formula & space group & method & bulk modulus [GPa] & lab value \\
\hline
rock-salt HRb & Fm-3m & GGA-PBEsol & 13 & bulk modulus = 10 GPa (powder, high-pressure X-ray diffraction) \\